Simulation summary

Compound, Symmetry, Case, Functional, Remark, Cell volume per atom [Å^3/atom], experimental value
Cs2GeCl4, I4/mmm, -, r2SCAN+rVV10, -, 33.2, -
Cs2CoSeSF, Cm, +1% uniaxial strain along [11-20], DFT (PBEsol), doubtful: it relaxed to a cell whose proportions differ from the given one's by over 8%, 22.4, -
C6H4Br2S, P2_1/c, pressure: 1.5 GPa, HSE06+D3, -, 13.3, "C6H4Br2S (P21/c) at ambient pressure: volume = 14.62 Å³/atom (173 K, diffraction)"
Pt2Cu3Ga2, R3m, -, DFT (PBEsol), -, 13.6, -
Zr2NbReS8, Imm2, -1.5% uniaxial strain along [001], rVV10, -, 20.7, -
BiNi2AlO6, P-3c1, -, r2SCAN+U+rVV10, -, 10.7, -
Pt7Ni2, P-31m, -, DFT (PBEsol), -, 14.2, -
ScCo3Si2, Imma, without spin polarization, r2SCAN meta-GGA, -, 12.6, -
CuGaS0.75Se1.25, I-42d, configurationally random alloy, r2SCAN meta-GGA, -, 20.6, -
Rb3KCaCl6, R-3c, -, r2SCAN+rVV10, -, 31.0, -
Ca3YLu2Ni6, Cmmm, -, PET-OMat-S (machine-learned potential), -, 19.4, -
V3Zn, Cmmm, -, r2SCAN meta-GGA, -, 13.4, -